DFT results

At the RPA+ on HSE06's orbitals level, K hopping between interstitial positions in monoclinic ZrO2 (+1 charge state) (remark: this method missed its lab check) shows a migration barrier (along [0 1 0]) of 2.17 eV.
At the r²SCAN level, SrMg2InSn(100) surface (I4mm, no. 107) (slab thickness = 7.0 Å) shows a mean distance to the nearest neighbour of 2.981 Å, a distance between the film's outermost nuclei of 5.066 Å and a shortest distance between two atoms of 2.771 Å.
At the r²SCAN level, Nb2GaC (R3m, no. 160) shows a volume of 14.4 Å³/atom.
At the r²SCAN level, the (110) surface of LiCoC4O4 (P-43m) (no spin) shows a surface energy of 0.18 J/m2.
According to r²SCAN, Nb2FePd (P4/mmm, no. 123) has a field gradient Vzz (Pd) of -1.15 ×10²¹ V/m², a field gradient's asymmetry (Pd) of 0.00, a quadrupole coupling size (Pd) of 18.4 MHz and a highest NQR line (Pd) of 5.51 MHz.
At the r2SCAN+rVV10 level, In2GaF5 (I4mm, no. 107) shows a bulk over shear modulus of 3.91, a longitudinal sound speed of 2.21 km/s, a transverse sound speed of 0.96 km/s, a mean sound speed of 1.09 km/s, a Debye temperature of 122 K and a minimum lattice thermal conductivity of 0.32 W/(m K).
According to PBEsol, chalcopyrite AgInSe2 (I-42d) (+1% biaxial strain in the (110) plane) has a volume of 27.6 Å³/atom. Experiment gives unstrained AgInSe2 (I-42d) a volume of 27.00 Å³/atom (diffraction).
At the r²SCAN level, CsLiTeBr4Cl2 (C2, no. 5) (pressure: 2 GPa) shows a calculated band gap of 2.74 eV.
According to HSE06, Rb3Ca2Br2Cl5 (I4/mmm) has a calculated band gap of 5.89 eV.
According to WC, Y4PtAl3 (Pmm2, no. 25) (biaxially strained by -4.5% in the (010) plane) has a density of states within about 0.2 eV of the Fermi level of 0.859 states/eV per atom.
At the HSE06 with spin–orbit coupling level, Hg2CdTe3 (Cc, no. 9) shows a undoped Seebeck coefficient (third, 300 K) of -243 μV/K, a undoped Seebeck coefficient (third, 600 K) of -134 μV/K and a undoped Seebeck coefficient (third, 900 K) of -102 μV/K.
According to rev-vdW-DF2, Po3AsP (P2/c, no. 13) (biaxially strained by +0.75% in the (100) plane) has a volume of 29.8 Å³/atom.
At the HSE06 level, Pb3ZnSSe3 (Amm2, no. 38) shows a calculated band gap of 1.00 eV.
According to HSE06, Cd3MgSe2S2 (R3m, no. 160) (m/n superlattice, m = 4, n = 4) has a volume of 26.5 Å³/atom.
At the r²SCAN level, Sc4Rh2PtGa (R-3m, no. 166) shows a states at the Fermi level of 0.47 per eV per atom.
At the r²SCAN level, Ga2Sn3 (R-3c, no. 167) shows a states at the Fermi level per eV per atom of its element (Ga 4s) of 0.12, a states at the Fermi level per eV per atom of its element (Ga 4p) of 0.30, a states at the Fermi level per eV per atom of its element (Sn 5s) of 0.095 and a states at the Fermi level per eV per atom of its element (Sn 5p) of 0.50.
According to r2SCAN+SOC, an Ag dopant on a Pt site (Ag_Pt) in Y2Pt (Pnma, no. 62) (1 of 8 replaced) has a density of states within about 0.4 eV of the Fermi level of 0.891 states/eV per atom.
According to r²SCAN, MnAu6Sn (C2/m) has a field gradient Vzz (Mn) of 1.17 ×10²¹ V/m², a field gradient's asymmetry (Mn) of 0.38, a quadrupole coupling size (Mn) of 9.35 MHz, a highest NQR line (Mn) of 2.73 MHz, a field gradient Vzz (Sn) of 5.09 ×10²¹ V/m² and a field gradient's asymmetry (Sn) of 0.37.
At the r²SCAN level, Cd3BeS4 (P-43m, no. 215) (calculated at 300 K) shows a median free path (heat carriers) of 110 nm, a median speed (heat carriers) of 2.2 km/s and a median lifetime (heat carriers) of 38 ps.
At the r²SCAN level, Ba2Sr3Ga3Pa3TiO18 (P3, no. 143) shows a formation energy of -3.13 eV/atom.
According to r²SCAN, La2Ni16Cu (R3m, no. 160) has a shear modulus of 72.8 GPa, a Young's modulus of 189 GPa, a Poisson ratio of 0.30, a density of 8.75 g/cm³, a hydrostatic bulk modulus of 155 GPa and a universal anisotropy index of 0.10.
According to PET-OMAD-S (machine-learned potential), B2Al4P3As3 (P3m1, no. 156) has a lowest optical phonon at the zone centre (negative if imaginary) of 43.86 cm⁻¹.
According to G0W0 from PBEsol, Ti5Re4Al (P4/mmm, no. 123) (start: PBEsol) has a lifetime of electrons at 2 eV by G0W0 from PBEsol of 11.5 fs, an inelastic mean free path of electrons at 2 eV by G0W0 from PBEsol of 2.6 nm, a lifetime of holes at 2 eV by G0W0 from PBEsol of 4.1 fs, an inelastic mean free path of holes at 2 eV by G0W0 from PBEsol of 0.9 nm and an inelastic mean free path of electrons at 5 eV by G0W0 from PBEsol of 0.62 nm.
At the r2SCAN+U level, Sr3YCoO6 (R-3c, no. 167) shows a highest phonon frequency of 591 cm-1, a highest longitudinal phonon frequency at gamma of 590 cm-1, a mean phonon frequency of 304 cm-1, a Debye temperature of the mean phonon frequency of 583 K, a widest phonon gap of 0 cm-1 and a zero point energy of 56.5 meV/atom.
According to r2SCAN+rVV10, Cs2CeScSe4 (P-3m1) has an electrons per atom (filled shells, Se 4p) of 4.9 and a band centre from the valence band top (filled shells, Se 4p) of -2.93 eV.
At the r2SCAN+rVV10 level, Au2Se (P4/nmm, no. 129) shows an absorption of a small sphere in water (400 to 700 nm) of 8.0 μm²/μm³ and an absorption of a small sphere in water (700 to 1350 nm) of 2.6 μm²/μm³.
At the r2SCAN+rVV10 level, Ba3Zr2S6 (R-3c, no. 167) shows a colour CIELAB (L*) of 48, a colour CIELAB (a*) of -1, a colour CIELAB (b*) of -8 and a colour CIELAB (C*) of 8.
At the r²SCAN level, RbNaAuAs (Ama2, no. 40) shows a mean electron effective mass of 0.41 m_e.
According to r²SCAN, In3GaTeSe2S (Pm, no. 6) has a mean electron effective mass of 0.16 m_e.
According to HSE06, YIn(PO4)2 (I-4m2, no. 119) has a lattice thermal conductivity along a at 300 K by the Boltzmann equation in HSE06 of 5.16 W/(m K), a lattice thermal conductivity along b at 300 K by the Boltzmann equation in HSE06 of 5.16 W/(m K), a lattice thermal conductivity along c at 300 K by the Boltzmann equation in HSE06 of 7.06 W/(m K), a free path beyond which half of the heat is carried at 300 K by the Boltzmann equation in HSE06 of 20.1 nm, a mean lattice thermal conductivity with one isotope of each element at 300 K by the Boltzmann equation in HSE06 of 5.81 W/(m K) and a share of the heat-carrying phonons' scattering that is by four-phonon collisions at 300 K by the Boltzmann equation in HSE06 of 8.1 %.
At the r²SCAN level, the Cu 2p core level of BaCu2Si2O7 (Pnma) (reference: copper, in space group 225) (remark: Divalent Cu's line probably comes out about 2 eV too low, so even the shift's sign may be wrong) shows an initial state part of the shift of -0.65 eV.
At the r²SCAN level, Y6Au2Al (Immm) shows a permittivity at 633 nm (ε1) of -5.5 and a permittivity at 633 nm (ε2) of 15.